{"formula": "hexagonal TaKSe2", "sg": "P63/mmc, hexagonal", "xc": "r2SCAN+rVV10", "E_f [eV per atom]": -1.09}
{"formula": "orthorhombic SnGe3Te4", "sg": "Pmn21, orthorhombic", "xc": "r2SCAN+rVV10", "E_f [eV per atom]": -0.08}
{"formula": "Ca3Au4Sn", "sg": "R-3m", "xc": "DFT (r2SCAN)", "E_f [eV per atom]": -0.72}
{"formula": "cubic PbMn4Nb", "sg": "F-43m, cubic", "xc": "rSCAN", "remark": "doubtful: it includes the strain energy of another functional's geometry", "E_f [eV per atom]": 0.17}
{"formula": "rhombohedral Rb8I3BrCl4", "sg": "R-3m, rhombohedral", "xc": "r2SCAN+rVV10", "E_f [eV per atom]": -2.01}
{"formula": "body-centered cubic Ag3PO4", "xc": "BEEF-vdW", "E_f [eV per atom]": -1.10, "experiment": "formation enthalpy -990 kJ/mol (cubic, 298 K)"}
{"formula": "monoclinic Ag4KRbCs6P4", "sg": "Cm, monoclinic", "xc": "DFT (r2SCAN)", "remark": "doubtful: it includes the strain energy of another functional's geometry", "E_f [eV per atom]": -0.40}
{"formula": "rhombohedral ZnCo4Hf3", "sg": "R-3m, rhombohedral", "xc": "DFT (r2SCAN)", "E_f [eV per atom]": -0.33}
{"formula": "hexagonal Sc2La3Ge3", "sg": "P63/mcm, hexagonal", "xc": "DFT (r2SCAN)", "E_f [eV per atom]": -0.78}
{"formula": "trigonal RhGa7In6Ag14O28", "sg": "P-3, trigonal", "xc": "r2SCANh", "E_f [eV per atom]": -1.26}
{"formula": "CsNaPH", "sg": "P3m1", "xc": "r2SCAN+rVV10", "E_f [eV per atom]": -0.45}
{"formula": "trigonal PdAgCsF6", "sg": "P312, trigonal", "xc": "DFT (r2SCAN)", "E_f [eV per atom]": -1.86}
{"formula": "Hf2CrPd9", "sg": "P4/mmm", "xc": "DFT (r2SCAN)", "E_f [eV per atom]": -0.64}
{"formula": "cubic Cu3AsSe4", "sg": "P-43m, cubic", "xc": "MS-B86bl", "E_f [eV per atom]": -0.07, "experiment": "Cu3AsSe4 (I-42m): formation enthalpy -150 kJ/mol (at 298 K, by electromotive force measurements)"}
{"formula": "tetragonal Co4ScLaB4", "sg": "P4/mmm, tetragonal", "xc": "DFT (r2SCAN)", "E_f [eV per atom]": -0.49}
{"formula": "trigonal Pd3P2S8", "sg": "P-3m1, trigonal", "xc": "r2SCANh", "E_f [eV per atom]": -0.44}
{"formula": "trigonal OsRu2Re3B9", "sg": "P3m1, trigonal", "xc": "DFT (r2SCAN)", "E_f [eV per atom]": -0.40}
{"formula": "LaPd2Sb", "sg": "Fm-3m", "xc": "DFT (r2SCAN)", "E_f [eV per atom]": -0.86}
{"formula": "NbNi2", "sg": "I4/mmm", "xc": "hybrid DFT (HSE06)", "E_f [eV per atom]": -0.22}
{"formula": "monoclinic ZrTiN2", "sg": "C2/m, monoclinic", "xc": "PET-OMat-S (machine-learned potential)", "E_f [eV per atom]": -1.75}
{"formula": "BaMgGe2", "sg": "Pnma", "xc": "DFT (r2SCAN)", "E_f [eV per atom]": -0.54}
{"formula": "Ca2Rh3Zn", "sg": "R-3m", "xc": "DFT (r2SCAN)", "E_f [eV per atom]": -0.50}
{"formula": "tetragonal Ni5AsTe2", "sg": "I4/mmm, tetragonal", "xc": "r2SCAN+rVV10", "E_f [eV per atom]": -0.20}
{"formula": "orthorhombic TiZrHfCo6Si6", "sg": "Fmm2, orthorhombic", "xc": "r2SCAN+rVV10", "remark": "doubtful: it includes the strain energy of another functional's geometry", "E_f [eV per atom]": -0.68}